First-principles data

HgMnZn3Zr (R3m, No. 160), +2.4% uniaxial strain along [0001]; HSE06; calculated Eg: 0.00 eV
Br5ClCs2Sn (I4mm, No. 107); DD-r²SCANH; calculated Eg: 4.36 eV
kagome Fe3Sn2; r2SCAN; calculated Eg: 0.00 eV
AlInN2 (Pmc2_1, No. 26), -1.6% biaxial strain in the (010) plane; vdW-DF-cx; calculated Eg: 1.41 eV [experimental value: Al0.5In0.5N (alloy, wurtzite, P63mc): optical gap = 2.56 eV (film, sputtered on sapphire, degenerate n-type 10^20-10^21 cm-3, Burstein-Moss shifted)]
Al6As7In2P (P3m1, No. 156); LDA; calculated Eg: 0.77 eV
LaNi2P2 (I4/mmm, No. 139), at 6 GPa; HSE06; calculated Eg: 0.00 eV [experimental value: LaNi2P2 (I4/mmm) at ambient pressure: band gap = 0 eV (metallic, no gap)]
CSi5Sn2 (Cmm2, No. 35); LDA; calculated Eg: 0.00 eV
Nd3O7Sb (Cmcm, No. 63); HSE06 (remark: 4f levels left out); calculated Eg: 4.45 eV
FrNiO9P3 (R32, No. 155); HSE06; calculated Eg: 6.21 eV
LuIrAl (P-62m); HSE12s+SOC; calculated Eg: 0.00 eV
double perovskite La2MgO6Sn; HSE06; calculated Eg: 5.87 eV
Pb5SSe2Te2 (R3m, No. 160); PBE0; calculated Eg: 1.46 eV
Cu3F12FeFr2 (C2/m, No. 12); HSE06; calculated Eg: 0.00 eV
Mg2Pt4Si3Zn (P-4m2, No. 115); r2SCAN; calculated Eg: 0.00 eV
CaMg6O8Zn (P4/mmm, No. 123); HSE06; calculated Eg: 4.80 eV
I5Li3Tl2 (C2/m, No. 12); PBEsol; calculated Eg: 2.79 eV
LuN3Zn3 (P6_3/mmc, No. 194); HSE06; calculated Eg: 1.66 eV
AuO2RbTl2 (Pnnm, No. 58); HSE06; calculated Eg: 1.21 eV
C17H15N5O2 (P1); HSE06; calculated Eg: 2.83 eV
CuHfPd (110) surface (I4mm, No. 107), 9.5 Å film; HSE06; calculated Eg: 0.00 eV
BNaSe2 (I-42d, No. 122); M08-HX; calculated Eg: 5.39 eV
BiSc2Te6Tl3 (C2/m, No. 12); HSE06; calculated Eg: 0.56 eV
AgGaTe4Zn2 (I-42m, No. 121); GW (G0W0 from r²SCAN); calculated Eg: 1.86 eV
Ti6VRu5 (Immm); r2SCAN; calculated Eg: 0.00 eV